Calculated properties

DFT-LDA gives PbSnSeTe [R3m] a volume of 29 Å³/atom. HSE06 hybrid DFT gives Cs3YF6 [Fm-3m] a volume of 25 Å³/atom. Experiment gives Cs3YF6 (I4/mmm) a volume of 23.21 Å³/atom (diffraction).